Computed values

DFT (r2SCAN) predicts that InBr in Cmcm has a computed band gap of 1.27 eV. When it is measured, the band gap is 2.13 eV (an indirect exciton gap, at 2 K, by wavelength-modulated absorption, on a single crystal).
DFT (r2SCAN) gives V5RuGa2 in P-4m2 a computed band gap of 0.00 eV.
hybrid DFT (HSE06) gives CaCu2SiS4 in I-42m a computed band gap of 3.04 eV.
hybrid DFT (HSE06) predicts that Sc2GeS4 in Fd-3m has a computed band gap of 1.51 eV.